Simulation summary

[vdW-DF-cx] CaSnBr₄ (space group C2/m): volume = 33.1 Å³ per atom
[DFT (r2SCAN)] BiRuF₆ (space group R-3): volume = 14.9 Å³ per atom
[DFT (r2SCAN)] HfTiNbN₃ (space group P3m1): volume = 10.6 Å³ per atom
[HSEsol] Magnéli phase V₅O₉ (space group P-1): volume = 9.9 Å³ per atom [lab value: volume = 10.09 Å³/atom (diffraction)]
[r²SCAN+rVV10] BaZnO₂ (space group Pbca): volume = 15.5 Å³ per atom [lab value: BaZnO2 (P3121): volume = 17.00 Å³/atom (diffraction)]
[MS2] β-cristobalite SiO₂ (space group I-42d), (001)-plane biaxial strain: +0.8%: volume = 15.5 Å³ per atom [lab value: unstrained SiO2 (P3121): volume = 12.56 Å³/atom (diffraction)]
[r²SCAN+SOC] Ba2AuBi (space group Fm-3m): volume = 36.2 Å³ per atom
[r²SCAN+rVV10] YRuGaSb₃ (space group I4/mmm): volume = 22.9 Å³ per atom
[HSEsol+SOC] CaLaSe2 (space group P4/mmm), +0.75% biaxial strain in the (001) plane: volume = 26.9 Å³ per atom
[PET-OMat-S (machine-learned potential)] LiCaP (space group P-6m2): volume = 20.0 Å³ per atom
[DFT (r2SCAN)] Pb₅CdSeTe₅ (space group P3m1): volume = 32.7 Å³ per atom
[r²SCAN+rVV10] Bi₃AsTe₆ (space group R3m): volume = 33.4 Å³ per atom
[DFT (r2SCAN)] Rh₂In₃ (space group P-3m1): volume = 19.2 Å³ per atom
[r²SCAN+rVV10] PdC10N2H8Cl4 (space group P-1): volume = 12.7 Å³ per atom [lab value: volume = 13.29 Å³/atom (150 K, diffraction)]
[r²SCAN+rVV10] GeSbS (space group Pnna): volume = 28.9 Å³ per atom
[r²SCAN+D4] BaMgOPo (space group P63mc), +2% biaxial strain in the (0001) plane: volume = 29.0 Å³ per atom
[DFT (PBEsol)] beta-TeO₃, (10-10)-plane biaxial strain: +1.6%: volume = 12.0 Å³ per atom [lab value: unstrained TeO3 (R-3c): volume = 11.27 Å³/atom (diffraction)]
[r²SCAN+rVV10] RbCdInBi2 (space group P21/m): volume = 36.0 Å³ per atom
[DFT (r2SCAN)] RhCu₂ (space group C2/m): volume = 12.4 Å³ per atom
[DFT (r2SCAN)] Li₂AcNpF₈ (space group I-4): volume = 14.1 Å³ per atom
[r²SCAN+rVV10] Ga₂SbAs (space group Pmc2₁): volume = 25.4 Å³ per atom
[DFT (r2SCAN)] elpasolite-type K₂NaGaF₆: volume = 13.8 Å³ per atom
[PET-MAD-S 1.6 (machine-learned potential)] BeHg2SSe2 (space group Cmc21): volume = 23.4 Å³ per atom
[r²SCAN+rVV10] KCaIBr₂ (space group Cmcm): volume = 34.0 Å³ per atom
[DFT (r2SCAN)] HfMn₂Ni₉ (space group P4/mmm): volume = 11.7 Å³ per atom
[PET-OMat-S (machine-learned potential)] LuFeSi (space group P-62m): volume = 16.7 Å³ per atom
[PBEsol+D3(BJ)] LiO (space group P42/mnm) (remark: doubtful: it relaxed to a cell whose proportions differ from the given one's by over 8%): volume = 9.2 Å³ per atom [lab value: LiO (P63/mmc): volume = 8.47 Å³/atom (diffraction)]
[DFT (PBEsol)] Ba₂AgAl (space group R3m): volume = 40.0 Å³ per atom
[DFT (r2SCAN)] V₅Ru₄Co (space group P4/mmm), (001)-plane biaxial strain: -0.75%: volume = 13.1 Å³ per atom
[rVV10] Ga3Al3TeSe2S3 (space group P31m): volume = 25.0 Å³ per atom
[hybrid DFT (HSE06)] BaSrTa₂O₇ (space group Immm): volume = 14.4 Å³ per atom [lab value: volume = 14.35 Å³/atom (diffraction)]
[DFT (r2SCAN)] BaWO₄ (space group I4₁/amd): volume = 19.3 Å³ per atom